{"compound": "Al₄B₃P₇", "space_group": "Imm2", "method": "DFT-PBEsol", "bulk elastic modulus [GPa]": 110}
{"compound": "B₄AsP₃", "space_group": "P4̄3m", "method": "PET-OMat-S (machine-learned potential)", "bulk elastic modulus [GPa]": 142}
{"compound": "BaCa₂Ag₃", "space_group": "P4/mmm", "method": "DFT-r2SCAN", "bulk elastic modulus [GPa]": 35}
{"compound": "RbNaCdF₆", "space_group": "P312", "method": "DFT (LDA)", "remark": "doubtful: it relaxed to a cell whose proportions differ from the given one's by over 8%", "bulk elastic modulus [GPa]": 30}
{"compound": "Ba₃Fe₃SbSi₂O₁₄", "space_group": "P321", "method": "DFT-r2SCAN", "bulk elastic modulus [GPa]": 97}
{"compound": "Ca₃Ir(CN)₃", "space_group": "P6₃/m", "method": "DFT-r2SCAN", "bulk elastic modulus [GPa]": 73}
{"compound": "Ni₃Pt₂Si₂", "space_group": "C2/m", "method": "DFT-r2SCAN", "bulk elastic modulus [GPa]": 224}
{"compound": "La₂MgAg₃Al₄", "space_group": "P4̄m2", "method": "DFT-r2SCAN", "bulk elastic modulus [GPa]": 75}
{"compound": "Cr₃FeCo₄", "space_group": "P2/m", "method": "MEAM (force field)", "bulk elastic modulus [GPa]": 190}
{"compound": "Sc4PdAl3", "space_group": "P4/mmm", "method": "DFT-r2SCAN", "bulk elastic modulus [GPa]": 90}
{"compound": "InAlRuO₆", "space_group": "P3̄1c", "method": "DFT-r2SCAN", "bulk elastic modulus [GPa]": 182}
{"compound": "La₂Ga₃Ge₂", "space_group": "C2/m", "method": "DFT-r2SCAN", "bulk elastic modulus [GPa]": 70}
{"compound": "CaLa₂Li₃", "space_group": "P4/mmm", "method": "SevenNet-0 (machine-learned potential)", "bulk elastic modulus [GPa]": 24}
{"compound": "CrAgTe₄", "space_group": "P2/m", "method": "MACE-MPA-0 (machine-learned potential)", "bulk elastic modulus [GPa]": 25}
{"compound": "cubic lutetium oxide", "lab value": "bulk modulus = 161 GPa (powder, sonic resonance)", "method": "vdW-DF-cx", "bulk elastic modulus [GPa]": 163}
{"compound": "Ruddlesden–Popper NaPrTiO₄", "method": "DFT-r2SCAN", "bulk elastic modulus [GPa]": 125}
{"compound": "MgV4O10", "space_group": "Amm2", "method": "r2SCAN+U", "bulk elastic modulus [GPa]": 80}
{"compound": "CaTi2O4-type magnesium chromite", "lab value": "bulk modulus = 185.4 GPa (with its pressure derivative fixed at 4, by x-ray diffraction under pressure)", "method": "vdW-DF3-opt2", "bulk elastic modulus [GPa]": 195}
{"compound": "Sr6CuZn5", "space_group": "Cmmm", "method": "DFT-r2SCAN", "bulk elastic modulus [GPa]": 29}
{"compound": "CuInP2Se6", "space_group": "R-3", "method": "r2SCAN+rVV10", "bulk elastic modulus [GPa]": 30}
{"compound": "ZrTiC₂", "space_group": "R3̄m", "method": "DFT-r2SCAN", "bulk elastic modulus [GPa]": 241}
{"compound": "Ca₄ZnO₅", "space_group": "I4", "method": "rigid-ion Morse (force field)", "bulk elastic modulus [GPa]": 119}
{"compound": "Ca₃OSe₂", "space_group": "C2/c", "method": "DFT-r2SCAN", "bulk elastic modulus [GPa]": 52}
{"compound": "SrBe₃O₄", "space_group": "P6̄2c", "method": "DFT-r2SCAN", "bulk elastic modulus [GPa]": 148}